DFT results

Within HSE, TlCu<sub>2</sub>InCl<sub>6</sub> (R-3) (pressure: 1 GPa) (remark: without LO-TO splitting) is found to have a top zone-centre optical mode of 290 1/cm.
Within rVV10, Nb<sub>4</sub>S<sub>3</sub>Se<sub>5</sub> (P3m1) (uniaxial strain ε = -2.4% along [1-100]) (remark: without LO-TO splitting) is found to have a top zone-centre optical mode of 354 1/cm.
Within HSE, Fe<sub>2</sub>GaGe (Fm-3m) (remark: without LO-TO splitting) is found to have a top zone-centre optical mode of 254 1/cm.
rock-salt EuS (Fm-3m) was studied in optB88-vdW (remark: without LO-TO splitting), where its top zone-centre optical mode equals 206 1/cm. Experimentally, it has a zone-centre TO phonon of 186.5 cm⁻¹ (cubic, 2 K, IR measurement).
Zr(H2PO4)(PO4)·2H2O (P21) was studied in r2SCAN+rVV10 (remark: without LO-TO splitting), where its top zone-centre optical mode equals 3612 1/cm.
Within HSE, ZnIr<sub>2</sub>Sn<sub>2</sub> (P-3m1) (constrained to the MgIr<sub>2</sub>Sn<sub>2</sub> lattice) (remark: without LO-TO splitting) is found to have a top zone-centre optical mode of 202 1/cm.
V<sub>5</sub>Ru (Cmmm) (+1.5% (100) biaxial strain, out-of-plane dimension fixed) was studied in r²SCAN (remark: without LO-TO splitting), where its top zone-centre optical mode equals 290 1/cm.
coesite (silica) (C2/c) (+1% (010) biaxial strain, out-of-plane dimension fixed) was studied in r²SCAN (remark: without LO-TO splitting), where its top zone-centre optical mode equals 1209 1/cm. When unstrained SiO2 (P42/mnm) is measured, the highest zone-centre phonon is 966.2 cm⁻¹ (Raman).